Simulation summary

| Formula | Symmetry | Case | experiment | Method | Result |
|---|---|---|---|---|---|
| PdAu2Bi3 | #186 | - | - | r2SCAN meta-GGA | cell volume per atom 24.7 A^3/atom |
| CdCu2S2 | #139 | - | - | PET-OMat-S (machine-learned potential) | elastic constant C11 104.4 GPa; elastic constant C12 33.74 GPa; elastic constant C13 35.24 GPa; elastic constant C33 92.44 GPa; elastic constant C44 -46.98 GPa |
| ReTc5Sn2As12 | #42 | - | - | r2SCAN meta-GGA | high-frequency dielectric constant 24.37 |
| GaP | - | - | electronic permittivity = 9.036 (zincblende), refractive index = 2.964 (at 10000 nm) | DFT (PBEsol) | average electronic part of the relative permittivity 10.77; zero-frequency electronic refractive index (directional average) 3.282; birefringence n∥ − n⊥ relative to the optic axis 0.000 |
| ZnS2O7 | #14 | ISPIN = 1 | - | r2SCAN meta-GGA | density 2.76 g/cm^3; crystal binding energy relative to isolated atoms 4.15 eV atom⁻¹ |
| marcasite-type OsP2 | - | - | volume = 14.45 Å³/atom (120 K, diffraction) | r2SCAN meta-GGA | cell volume per atom 14.8 A^3/atom |
| HfO(ClO2)2 | C222 | - | - | G0W0 from r²SCAN | lowest direct QP gap from one-shot GW starting from r2SCAN 5.99 eV; energy difference between the lowest direct and fundamental quasiparticle gaps (G₀W₀, r²SCAN starting point) 0.17 eV |
| B3 BeS | - | external pressure of 3 GPa | - | PET-OMAD-S+D3(BJ) (machine-learned potential) | cell volume per atom 13.4 A^3/atom |
| TlHS | #36 | - | - | r2SCAN meta-GGA | electron band mass 0.33 m_0 |
| Ga4GeSiS4 | #160 | - | - | r²SCAN+D4 | density 3.89 g/cm^3 |
| Hf3Os3BeSi2 | P-62m | compare: mixture | - | PBEsol against the same mixture | formation energy with respect to competing phases (PBEsol) -46 meV per atom |
| SrYAu2Si2 | #187 | - | - | r2SCAN meta-GGA | density 7.67 g/cm^3; crystal binding energy relative to isolated atoms 4.48 eV atom⁻¹; D(EF) 0.63 per eV per atom |
| MgHgZnTe3 | P3m1 | -4.5% biaxial strain in the (0001) plane | - | DFT-LDA | strain energy per atom 33.37 meV per atom; mean biaxial stress (tension positive) -3.956 GPa |
| LiSrAgTe2 | #156 | - | - | an optimally tuned hybrid with spin-orbit coupling | calculated band gap Eg 2.72 eV |
| CuBiTe2 | #156 | - | - | HSE06 hybrid DFT | calculated band gap Eg 0.00 eV |
| KNa4InO4 | #111 | - | - | r2SCAN meta-GGA | net magnetization 0.00 μB per atom |